{"formula": "CuH15C6N2Cl3O (Pnma, 112 atoms per cell, 298 K, diffraction)", "source": "experimental", "unit cell volume": "1129 Å³, or 10.08 Å³ per atom"}
{"formula": "Fe3C (Pnma, 16 atoms per cell, 40 K, diffraction)", "source": "experimental", "unit cell volume": "154.6 Å³, or 9.66 Å³ per atom"}
{"formula": "Yb2Ga10Ru3 (P4/mbm, 30 atoms per cell, 293 K, diffraction)", "source": "experimental", "unit cell volume": "491.9 Å³, or 16.40 Å³ per atom"}
{"formula": "La5Si4 (Zr5Si4 type, P41212, 36 atoms per cell)", "source": "experimental", "unit cell volume": "997.4 Å³, or 27.71 Å³ per atom"}
{"formula": "InP (zinc blende, F-43m, Z = 4, single crystal, 300 K)", "source": "experimental", "unit cell volume": "202.1 Å³, or 25.26 Å³ per atom"}
{"formula": "Mn2Sb (tetragonal Cu2Sb-type, P4/nmm, 6 atoms per cell, powder, 300 K, XRD Rietveld refinement)", "source": "experimental", "unit cell volume": "108.8 Å³, or 18.13 Å³ per atom"}
{"formula": "Sm2Ru2O7 (pyrochlore, Fd-3m, 88 atoms per cell)", "source": "experimental", "unit cell volume": "1086 Å³, or 12.35 Å³ per atom"}
{"formula": "LuHg (Pm-3m, Z = 1, diffraction)", "source": "experimental", "unit cell volume": "46.93 Å³, or 23.46 Å³ per atom"}
{"formula": "RhCr3N (cubic antiperovskite, Pm-3m, 5 atoms per cell)", "source": "experimental", "unit cell volume": "57.24 Å³, or 11.45 Å³ per atom"}
{"formula": "LuIr2 (Fd-3m, Z = 8, diffraction)", "source": "experimental", "unit cell volume": "412.3 Å³, or 17.18 Å³ per atom"}
{"formula": "Hf5Si3 (Mn5Si3 type, P63/mcm, Z = 2)", "source": "experimental", "unit cell volume": "299.6 Å³, or 18.73 Å³ per atom"}
{"formula": "SnO2 (cassiterite, P42/mnm, Z = 2)", "source": "experimental", "unit cell volume": "71.55 Å³, or 11.93 Å³ per atom"}
{"formula": "TiC (Fm-3m, Z = 4, powder, X-ray diffraction)", "source": "experimental", "unit cell volume": "80.85 Å³, or 10.11 Å³ per atom"}
{"formula": "ZnV2O4 (I41/amd, 28 atoms per cell, 1.8 K, neutron powder diffraction)", "source": "experimental", "unit cell volume": "296.7 Å³, or 10.60 Å³ per atom"}
{"formula": "Sm2O3 (C-type (cubic Mn2O3 type), Ia-3, Z = 16)", "source": "experimental", "unit cell volume": "1293 Å³, or 16.16 Å³ per atom"}
{"formula": "CrBPbO4 (Pnma, Z = 4, diffraction)", "source": "experimental", "unit cell volume": "336 Å³, or 12.00 Å³ per atom"}
{"formula": "BN (zinc blende, F-43m, 8 atoms per cell, high-pressure form)", "source": "experimental", "unit cell volume": "47.24 Å³, or 5.91 Å³ per atom"}
{"formula": "LiZnP (antifluorite type, F-43m, Z = 4)", "source": "experimental", "unit cell volume": "193.1 Å³, or 16.09 Å³ per atom"}
{"formula": "LaFeAsO (P4/nmm, 8 atoms per cell)", "source": "experimental", "unit cell volume": "142.7 Å³, or 17.83 Å³ per atom"}
{"formula": "CaH6C2O7 (P-1, 32 atoms per cell, diffraction)", "source": "experimental", "unit cell volume": "323.5 Å³, or 10.11 Å³ per atom"}
{"formula": "LiO2 (Pnnm, Z = 2, diffraction)", "source": "experimental", "unit cell volume": "57.65 Å³, or 9.61 Å³ per atom"}
{"formula": "CaMg(CO3)2 (dolomite, R-3, hexagonal axes, Z = 3)", "source": "experimental", "unit cell volume": "319.3 Å³, or 10.64 Å³ per atom"}
{"formula": "C (graphite, P63/mmc, 4 atoms per cell)", "source": "experimental", "unit cell volume": "34.96 Å³, or 8.74 Å³ per atom"}
{"formula": "C4SCl4O2 (C2/c, 88 atoms per cell, 150 K, diffraction)", "source": "experimental", "unit cell volume": "1680 Å³, or 19.09 Å³ per atom"}
{"formula": "YMnO3 (hexagonal, P63cm, 30 atoms per cell, single crystal, 298 K, single-crystal X-ray diffraction)", "source": "experimental", "unit cell volume": "372.1 Å³, or 12.40 Å³ per atom"}
{"formula": "Ho3Co4Ge13 (Y3Co4Ge13 type, Pm-3n, Z = 2)", "source": "experimental", "unit cell volume": "668.1 Å³, or 16.70 Å³ per atom"}
{"formula": "Al3Zr (L1_2, Pm-3m, 4 atoms per cell)", "source": "experimental", "unit cell volume": "67.92 Å³, or 16.98 Å³ per atom"}
{"formula": "PdSbSe (P213, 12 atoms per cell, single crystal, single-crystal X-ray diffraction)", "source": "experimental", "unit cell volume": "252.2 Å³, or 21.02 Å³ per atom"}
{"formula": "LaMg2 (Cu2Mg type (C15), Fd-3m, Z = 8)", "source": "experimental", "unit cell volume": "674.5 Å³, or 28.11 Å³ per atom"}
{"formula": "ScSb (rock-salt, Fm-3m, Z = 4)", "source": "experimental", "unit cell volume": "201.2 Å³, or 25.15 Å³ per atom"}
{"formula": "YbSn (P4/mmm, 2 atoms per cell, diffraction)", "source": "experimental", "unit cell volume": "54.12 Å³, or 27.06 Å³ per atom"}
{"formula": "InBiO3 (Pna21, Z = 4, diffraction)", "source": "experimental", "unit cell volume": "279.7 Å³, or 13.99 Å³ per atom"}